Simulation summary

In experiments on SnCuNi2 (Fm-3m), the volume is 13.05 Å³/atom (diffraction). With r2SCAN meta-GGA, we obtain for SnCuNi2 (#225) a volume of 12.9 Å³ per atom.